First-principles data

primitive-mixed CuAu copper zinc tin sulphide
functional: r2SCAN meta-GGA
shear modulus: 31.8 GPa
Young's modulus: 84.0 GPa
Poisson ratio: 0.32
density: 4.60 g/cm³
hydrostatic bulk modulus: 77.7 GPa
universal anisotropy index: 0.93
measured: Cu2ZnSnS4 (ordered kesterite, I-4): bulk modulus = 74 GPa (300 K, high-pressure powder XRD); Cu2ZnSnS4 (tetragonal, I-4): density = 4.49 g/cm³ (directly measured density)

tetragonal Ce₃Ni₂B₂N₃ (space group No. 139)
functional: r2SCAN meta-GGA
shear modulus: 92.3 GPa
Young's modulus: 232 GPa
Poisson ratio: 0.26
density: 7.71 g/cm³
hydrostatic bulk modulus: 159 GPa
universal anisotropy index: 0.20

trigonal ScAl₃Te₆ (space group No. 163)
functional: r2SCAN+rVV10
shear modulus: 11 GPa
Young's modulus: 27 GPa

orthorhombic SrNi₂Si₃ (space group No. 63)
functional: r2SCAN meta-GGA
shear modulus: 59.8 GPa
Young's modulus: 154 GPa
Poisson ratio: 0.29
density: 5.25 g/cm³
hydrostatic bulk modulus: 123 GPa
universal anisotropy index: 0.38

V2Ni5Pt5 (space group C2/m)
functional: r2SCAN meta-GGA
shear modulus: 97.6 GPa
Young's modulus: 255 GPa
Poisson ratio: 0.31
density: 14.6 g/cm³
hydrostatic bulk modulus: 223 GPa
universal anisotropy index: 0.66

triclinic ZnIn₂Se₃S (space group No. 1)
functional: r2SCAN+rVV10
shear modulus: 20.3 GPa
Young's modulus: 52.0 GPa
Poisson ratio: 0.28
density: 5.14 g/cm³
hydrostatic bulk modulus: 39.0 GPa
universal anisotropy index: 1.3

Ag2MgSiSe4 (space group I-4)
functional: r2SCAN+rVV10
shear modulus: 12 GPa
Young's modulus: 35 GPa

tetragonal AgZn₂AlS₄ (space group No. 121)
functional: r2SCAN meta-GGA
shear modulus: 28 GPa
Young's modulus: 75 GPa

TaV5C6 (space group C2/m)
functional: r2SCAN meta-GGA
shear modulus: 222 GPa
Young's modulus: 536 GPa
Poisson ratio: 0.21
density: 7.52 g/cm³
hydrostatic bulk modulus: 304 GPa
universal anisotropy index: 0.04

triclinic Mg₂In₆Sn (space group No. 2)
functional: r2SCAN meta-GGA
shear modulus: 11.2 GPa
Young's modulus: 30.8 GPa
Poisson ratio: 0.38
density: 6.26 g/cm³
hydrostatic bulk modulus: 43.3 GPa
universal anisotropy index: 2.2

Fe7Ni5 (space group Cmmm)
functional: r2SCAN meta-GGA
shear modulus: 64 GPa
Young's modulus: 171 GPa

NaLiAl3SbTe4 (space group Pm)
functional: r2SCAN+rVV10
shear modulus: 15 GPa
Young's modulus: 38 GPa